{"formula": "FeB-type BHf", "sg": "Pnma, No. 62", "xc": "r²SCAN+rVV10", "work of adhesion to the MgO(001) surface from r2SCAN with the rVV10 van der Waals correction [J/m^2]": 1.23}
{"formula": "CdMgTe2", "sg": "R3m, No. 160", "case": "Li_Mg defect", "xc": "DD-RSH-CAM", "remark": "further charges may be stable", "(−/+) defect level above the top of the valence band [eV]": 0.19, "(−/+) defect level below the bottom of the conduction band [eV]": 2.58}
{"formula": "K(110)/Zn2PN3(100) contact", "xc": "r²SCAN+rVV10 with HSE06 band edges", "remark": "this method failed a lab check: a barrier's change between two metals on one substrate", "φBn [eV]": 1.64, "φBp [eV]": 2.57}
{"formula": "GaPd2Sr", "sg": "P6_3/mmc, No. 194", "case": "(10-10) facet, slab thickness = 7.5 Å", "xc": "DFT (PBEsol)", "remark": "doubtful", "DOS within ~0.2 eV of EF [states/eV per atom]": 0.316}
{"formula": "F9Li2Rb3Rh", "sg": "P-3m1, No. 164", "xc": "r²SCAN shifted to the HSE06 gap", "static index of refraction (electronic only)": 1.55, "ε∞": 2.40, "refractive index n (λ = 589 nm)": 1.59, "Δn (long-wavelength limit)": 0.001, "589 nm birefringence": 0.027, "direct absorption edge (α = 1 μm⁻¹) [eV]": 2.36}
{"formula": "C4Fe4LaSr3", "sg": "I4mm, No. 107", "xc": "MACE-MPA-0 (machine-learned potential)", "remark": "without LO-TO splitting", "highest-frequency Γ mode without LO–TO splitting [cm-1]": 476}
{"formula": "tetragonal Na3SbS4", "sg": "P-421c", "xc": "RPBE", "V/N [Å³ per atom]": 26.1, "experiment": "volume 23.39 Å³/atom (diffraction)"}
{"formula": "Ba2Se3", "sg": "C2/m", "xc": "r²SCAN+rVV10", "E_form [eV per atom]": -1.87}
{"formula": "WV3S8", "sg": "P-6m2", "xc": "HSE06+D3(BJ)", "compression modulus [GPa]": 66}
{"formula": "F6RhSr", "sg": "R-3, No. 148", "xc": "DFT (r2SCAN)", "Vzz at the F nucleus [×10²¹ V/m²]": 16.5, "F quadrupolar asymmetry parameter ηQ": 0.20}
{"formula": "Ba2HfS4", "sg": "I4/mmm, No. 139", "xc": "PBE0", "calculated minimum direct band gap [eV]": 2.464}
{"formula": "Ag5Cl8Na", "sg": "I-4, No. 82", "xc": "r²SCAN+rVV10", "N_4d(EF) of Ag in states/(eV·Ag atom)": 0.84, "N_3p(EF) of Cl in states/(eV·Cl atom)": 0.70}
{"formula": "Cl4K3Tl", "sg": "I4/mmm, No. 139", "xc": "r²SCAN+rVV10", "formation energy relative to the convex hull [meV per atom]": 9, "atomisation energy per atom [eV per atom]": 3.31, "density ρ [g/cm^3]": 3.12, "E_form (SOC) [eV per atom]": -1.989}
{"formula": "Cr4S3Se3", "sg": "R3, No. 146", "xc": "r²SCAN and PBEsol+U", "remark": "signs depend on the cell's orientation", "piezoelectric coefficient d11 [pC/N]": 0.7, "piezoelectric coefficient d14 [pC/N]": 1.2, "piezoelectric coefficient d15 [pC/N]": -0.1, "piezoelectric coefficient d22 [pC/N]": -0.5, "piezoelectric coefficient d31 [pC/N]": 0.6, "piezoelectric coefficient d33 [pC/N]": -1.0}
{"formula": "Al3Mn4V", "sg": "P4/mmm, No. 123", "xc": "DFT (r2SCAN)", "μ_V [Bohr magnetons]": -1.91}
{"formula": "HoS3Sc", "sg": "Pnma, No. 62", "xc": "DFT (r2SCAN)", "C11 [GPa]": 188, "C12 [GPa]": 58.4, "C13 [GPa]": 62.9, "C22 [GPa]": 114, "C23 [GPa]": 46.6, "C33 [GPa]": 123}
{"formula": "ZrPdPtSi2", "sg": "I-4m2", "xc": "DFT-LDA", "DOS within ~0.4 eV of EF [states/eV per atom]": 0.533}
{"formula": "Cm(HF)(BF4)2F", "sg": "P2_1/m, No. 11", "xc": "hybrid DFT (HSE06)", "calculated smallest direct band-gap energy Eg,dir [eV]": 7.92, "bandgap calculated with spin–orbit coupling (SOC) [eV]": 6.88}
{"formula": "C2H4CdIN5", "sg": "P21/c", "xc": "r²SCAN+rVV10", "formation energy relative to the convex hull [meV per atom]": 71, "atomisation energy per atom [eV per atom]": 4.18, "density ρ [g/cm^3]": 3.21, "E_form (SOC) [eV per atom]": -0.211}
{"formula": "InKSb4", "sg": "Pnma, No. 62", "case": "temperature: 300", "xc": "Boltzmann equation in PET-MAD, on a structure that the potential relaxed and DFT didn't", "mean lattice thermal conductivity κL at room temperature (BTE, machine learning potential) [W/mK]": 1.09, "lattice contribution to the thermal conductivity at room temperature, maximum over all directions (Boltzmann transport, machine-learnt potential) [W/mK]": 2.17, "phonon thermal conductivity κph in the direction where it is lowest, from the Boltzmann equation with an ML potential at room temperature [W/mK]": 0.50, "lattice thermal conductivity anisotropy ratio κ_max/κ_min at room temperature (BTE, machine-learned potential)": 4.33, "average isotopically pure lattice thermal conductivity at room temperature (BTE, machine-learning potential) [W/mK]": 1.09, "average phonon broadening relative to mode frequency at room temperature from the BTE with a machine-learning force field [%]": 2.10}
{"formula": "HgCdTe2(001) [zincblende (100)]/CdTe(100) stack", "xc": "r²SCAN+rVV10", "remark": "not checked against measurements", "valence band offset Ev(film) − Ev(substrate) [eV]": 0.20, "conduction band offset Ec(film) − Ec(substrate) [eV]": -0.67}
{"formula": "CoCu4In", "sg": "F-43m, No. 216", "xc": "LDA+SOC", "remark": "not the ground state", "calculated energy gap [eV]": 0.00}
{"formula": "FrLi3S2", "sg": "P-3m1, No. 164", "xc": "PET-MAD-S 1.6 (machine-learned potential)", "compression modulus [GPa]": 7}
{"formula": "Sc4PAsSb2", "sg": "P2/m", "case": "neutral As interstitial, 32-atom cell, from the pure elements", "xc": "DFT (PBEsol)", "formation energy E_f [eV]": 1.99}
{"formula": "Bi3O7Ta", "sg": "P-1, No. 2", "case": "holes", "xc": "r²SCAN with spin–orbit coupling", "maximum S²σ/τ at room temperature [×10¹⁰ W/(m K² s)]": 13, "maximum S²σ/τ at 600 K [×10¹⁰ W/(m K² s)]": 21, "maximum S²σ/τ at 900 K [×10¹⁰ W/(m K² s)]": 24}
{"formula": "FeMn2V", "sg": "F-43m, No. 216", "xc": "DFT (r2SCAN)", "N_3d(EF) of V in states/(eV·V atom)": 0.54, "N_3d(EF) of Mn in states/(eV·Mn atom)": 0.82, "N_3d(EF) of Fe in states/(eV·Fe atom)": 1.07}
{"formula": "I2O7Ti", "sg": "Cmc2_1, No. 36", "case": "at 300 kelvin", "xc": "r²SCAN+rVV10", "median phonon mean free path for heat conduction [nm]": 15, "thermal-conductivity-weighted median phonon group velocity [km s⁻¹]": 2.5, "median τ of heat-carrying phonons [ps]": 6.1}
{"formula": "ferroelectric orthorhombic O2Zr", "case": "Mg_i defect", "xc": "hybrid DFT (HSE06)", "remark": "further charges may be stable", "ZPL energy for hole capture by the +1 charge state [eV]": 4.76, "lattice relaxation energy for hole capture by the +1 charge state [eV]": 1.23, "average vibrational quantum for hole capture by a center of charge +1 [meV]": 59, "lower-bound estimate of the Huang–Rhys parameter S for hole trapping in charge state +1": 20.7, "classical barrier for nonradiative hole capture in charge state +1 [eV]": 2.53, "emission maximum assuming radiative hole capture by a center of charge +1 [eV]": 3.53}
{"formula": "CaO4W", "sg": "P2/c, No. 13", "xc": "DFT-LDA", "V/N [Å³ per atom]": 11.9, "experiment": "CaO4W (I41/a): volume 13.03 Å³/atom (diffraction)"}
{"formula": "WC-type TeZr", "case": "(11-20) facet, terminated by a half layer of TeZr over TeZr", "xc": "DFT (r2SCAN)", "workfunction [eV]": 3.83}
{"formula": "Ac2Rb3S6Sc", "sg": "C2/m, No. 12", "xc": "r²SCAN+rVV10", "calculated smallest direct band-gap energy Eg,dir [eV]": 2.88, "bandgap calculated with spin–orbit coupling (SOC) [eV]": 2.69}
{"formula": "amorphous MgAl2O4", "case": "Te on Al's site, mean over sites, Fermi level at the valence band's top, against trigonal Te and fcc Al", "xc": "DFT (r2SCAN)", "remark": "the same calculation in HSE06 failed its lab check; a learned potential made the glass", "ΔHf of the defect, charge state +3 [eV]": 4.63, "ΔHf of the defect, charge state +2 [eV]": 5.07, "ΔHf of the defect, charge state +1 [eV]": 5.15, "ΔHf of the defect, charge state 0 [eV]": 8.11}